Formula, Symmetry, System, Method, Mean atomic volume [Å3/atom], expt.
tetragonal MgMnVF₆, #102, -, r²SCAN+U, 12, -
orthorhombic Ga₂VO₄, #74, -, r²SCAN, 10, -
RaSi4O9, P-6c2, -, r²SCAN, 13, -
rhombohedral Cd₂Zn₂S₃Te, #160, -, SevenNet-l3i5 (machine-learned potential), 25, -
monoclinic Tl₃InU₂Se₆, #12, -, r²SCAN+rVV10, 29, -
Gd3Ga5O12, Ia-3d, -, optB86b-vdW, 12, volume = 11.87 Å³/atom (diffraction)
tetragonal In₂AlP₂As, #119, -, r²SCAN, 25, -
monoclinic Al₃InS₄Se₂, #8, -, vdW-DF3-opt1, 25, -
W3P, Pm-3n, -, optB88-vdW, 15, -
monoclinic Ag₅Cu₃, #10, -, HSE, 16, -
tetragonal Y₄P₃S, #139, -, r²SCAN, 22, -
tetragonal BaTiN₂, #129, -, r²SCAN, 16, -
monoclinic calcium metavanadate, #12, -, PBEsol+U, 14, -
ScRh4Ge6, I-42m, -, r²SCAN, 17, -
triclinic C₉H₇N₅, #2, -, HSE06+D3, 10, "volume = 10.68 Å³/atom (293 K, diffraction)"
tetragonal Mg₂HfZrPt₄, #123, -, r²SCAN, 17, -
monoclinic Al₂In₂PAsSb₂, #8, uniaxial [100] strain of -0.5%, HSE, 28, -
orthorhombic GdClF₂, #63, -, r²SCAN, 16, -
cubic Co₈Fe₄AlSi₃, #221, biaxially strained by -1.5% in the (001) plane, PET-OMat-S (machine-learned potential), 11, -
CaAs2O6, P-31m, -, r²SCAN, 12, -
monoclinic Li₂MgZrS₄, #10, -, r²SCAN, 18, -
orthorhombic molybdic oxide, #63, -, LDA, 12, MoO3 (Pnma): volume = 12.69 Å³/atom (diffraction)
cubic Fe₆CoGe, #225, -, r²SCAN, 12, -
tetragonal TaFe₄P₂, #136, -, r²SCAN, 12, -